Calculated properties

Q: What does r2SCAN shifted to the HSE06 gap+SOC give for CsBiHgBr6 (P312)?
A: The refractive index at 589 nm (E ⊥ c) is 2.10 and the refractive index at 589 nm for light polarized along c is 2.06.

Q: What does SOGGA give for Ti3VC3 (Cmcm)?
A: The heat of formation is -0.76 eV per atom.

Task: estimate the r²SCAN result for Mg3ZrIn4 (I4/mmm).
Answer: Zr 4d PDOS at EF (states/eV/Zr atom) 1.14, In 5s PDOS at EF (states/eV/In atom) 0.078 and In 5p PDOS at EF (states/eV/In atom) 0.36

Task: estimate the r2SCAN+SOC result for holes in YMgInS4 (Imma) (remark: The undoped crystal's own electrons and holes change the coefficient by 10 μV/K or more up to 10¹⁸ per cm³ at 900 K, and the second set's often at heavier doping and lower temperature too. Those values hang on the gap, and on giving electrons and holes the same relaxation time. r2SCAN usually makes a gap too narrow. HSE06 gives these bands a gap of 1.69 eV).
Answer: maximum power factor divided by relaxation time at 300 K 14 ×10¹⁰ W/(m K² s), maximum power factor divided by relaxation time at 600 K 35 ×10¹⁰ W/(m K² s) and maximum power factor divided by relaxation time at 900 K 49 ×10¹⁰ W/(m K² s)

Q: What does HSE give for Ca2V2O7 (calcium pyrovanadate) (P-1)?
A: The calculated direct band gap is 4.59 eV and the bandgap calculated with spin–orbit coupling (SOC) is 4.56 eV.
When it is measured, the band gap is 2.67 eV (powder, UV-visible absorption edge).

Task: estimate the r2SCAN+rVV10 result for Ti3Al (10-10)/CrN (100) (remark: this method failed a lab check: work of separation).
Answer: ideal work of separation 3.92 J/m^2

Q: What does r²SCAN give for CaAu2Sn2 (P4/nmm)?
A: The ωp is 5.29 eV, the r.m.s. Fermi speed is 8.61 ×10⁵ m/s, the product of resistivity and mean free path is 15.7 ×10⁻¹⁶ Ω m², the plasma frequency along the direction where it is lowest is 5.10 eV, the maximum Drude plasma frequency is 5.38 eV and the ρλ product along the best axis is 14.8 ×10⁻¹⁶ Ω m².

Q: What does r2SCAN+U+rVV10 give for C4H6FeO6 (P212121)?
A: The Néel temperature TN is 2.2 K, the magnetic transition temperature (MFA) is 4.4 K, the paramagnetic Curie temperature θp is 2.5 K, the magnon energy bandwidth is 1.0 meV, the largest spin-wave velocity is 0.17 km/s and the lowest magnon velocity is 0.07 km/s.

Q: What does r²SCAN give for In5P3AsSb (Cm)?
A: The lowest Γ-point phonon frequency excluding acoustic modes (imaginary reported as negative) is 43.44 cm^-1.

Task: estimate the DFT-LDA result for Nb2Co3Cu (R-3m) ((10-10) plane strained biaxially by +1%).
Answer: N(E) within ~0.2 eV of EF 1.437 states/eV per atom

Task: estimate the r²SCAN result for ZrV2NbN4 (P4/mmm) (remark: not the ground state).
Answer: N(E) within ~0.2 eV of EF 0.502 states/eV per atom, near-EF spin polarization 40.64 % and maximum site-projected spin moment 1.726 μ_B

Q: What does r²SCAN give for Cs3Gd(PO4)2 (P2_1)?
A: The paramagnetic Curie temperature θp is -0.26 K.

Q: What does HSE give for Sr2GeO4 (I4/mmm)?
A: The calculated bandgap is 4.60 eV.

Q: What does Stillinger-Weber (force field) give for CdZn4SeTe4 (R3m) ((10-10) plane strained biaxially by -2.4%)?
A: The cell volume per atom is 27.5 Å³/atom.

Task: estimate the r²SCAN result for InGa2SbAs4 (Pmm2).
Answer: lowest Γ-point phonon frequency excluding acoustic modes (imaginary reported as negative) -34.51 cm^-1

Q: What does r²SCAN give for the (001) surface plane of Mg2Au3Zn (P4/mmm) (outermost layer Zn, subsurface Au and, on the other side, outermost layer Au, subsurface Mg, Au and Mg)?
A: The averaged surface energy E_surf is 1.14 J/m^2 and the tensile surface stress averaged over both faces and all in-plane directions is 0.6 N/m.

Q: What does r2SCAN+rVV10 shifted to the HSE06 gap give for In2HfI6 (R-3)?
A: The refractive index at 589 nm (E ⊥ c) is 2.94 and the refractive index at 589 nm for light polarized along c is 2.52.

Task: estimate the HSE result for MgScAlO4 (R3m).
Answer: calculated bandgap 6.11 eV

Task: estimate the r2SCAN+rVV10 result for Cs8Au4Br3Cl (R-3m).
Answer: cell volume per atom 45.7 Å³/atom

Q: What does r2SCAN+rVV10 give for a random alloy of Pb0.25Mn0.75Se (Fm-3m)?
A: The ΔE_mix is 57.6 meV/atom, the alloy interaction parameter is 0.615 eV per shared site, the crystallographic density Dx is 6.47 g/cm³ and the (V − V_Vegard)/V_Vegard is 1.5 %.

Q: What does r²SCAN give for TiNb2Mn3 (P4/mmm) (remark: doubtful)?
A: The maximum site-projected spin moment is 0.377 μ_B.

Q: What does r²SCAN give for Sc3RhGa5 (P-62m)?
A: The modulus of rigidity (G) is 69.0 GPa, the Young's modulus is 171 GPa, the Poisson's ratio is 0.24, the crystallographic density Dx is 6.27 g/cm³, the bulk modulus is 108 GPa and the universal anisotropy index A^U is 0.18.

Task: estimate the r2SCAN+rVV10 result for YBiHfO5 (Pbca).
Answer: crystallographic density Dx 8.12 g/cm³, decomposition energy ΔEd (compound minus competing phases) 5 meV/atom and crystal binding energy relative to isolated atoms 6.60 eV per atom

Q: What does r2SCAN+SOC give for holes in Y2ScIn3Se6 (C2/m) (remark: The undoped crystal's own electrons and holes change the coefficient by 10 μV/K or more up to 10¹⁸ per cm³ at 900 K, and the second set's often at heavier doping and lower temperature too. Those values hang on the gap, and on giving electrons and holes the same relaxation time. r2SCAN usually makes a gap too narrow. HSE06 gives these bands a gap of 0.95 eV)?
A: The maximum power factor divided by relaxation time at 300 K is 2.3 ×10¹⁰ W/(m K² s), the maximum power factor divided by relaxation time at 600 K is 6.3 ×10¹⁰ W/(m K² s) and the maximum power factor divided by relaxation time at 900 K is 11 ×10¹⁰ W/(m K² s).

Task: estimate the r²SCAN result for Ir2CuZn3 (Cmmm).
Answer: color coordinate L* 79, a* (CIELAB colour) 0.00, CIELAB b* 4 and C*ab 4

Task: estimate the AM05 result for Cr8InGa (P4/m).
Answer: net magnetization 0.00 μ_B/atom

Q: What does HSE give for GeSe (Pmc21)?
A: The calculated bandgap is 0.45 eV.
As measured, GeSe (orthorhombic, Pnma) has a band gap of 1.16 eV.

Task: estimate the r²SCAN result for Pd3Cu7 (C2/m).
Answer: bulk modulus K 170 GPa

Task: estimate the r²SCAN result for MnPd2 (Pnma).
Answer: ρλ along the worst axis 33.8 ×10⁻¹⁶ Ω m²

Task: estimate the r²SCAN result for La2Ag3Zn (Pmm2).
Answer: modulus of rigidity (G) 19.2 GPa, Young's modulus 51.9 GPa, Poisson's ratio 0.35, crystallographic density Dx 7.62 g/cm³, bulk modulus 52.7 GPa and universal anisotropy index A^U 0.56

Task: estimate the r2SCAN+U result for MgVSiO4 (P4_122).
Answer: Λ50 (r2SCAN+U phonon BTE, 300 K) 78.9 nm and 4-phonon to total scattering rate ratio τ_4ph⁻¹/τ_tot⁻¹ for heat-carrying modes (phonon BTE, r2SCAN+U, 300 K) 2.0 %

Task: estimate the r²SCAN result for CaLaAl2 (Amm2).
Answer: color coordinate L* 78, a* (CIELAB colour) -5, CIELAB b* -1 and C*ab 5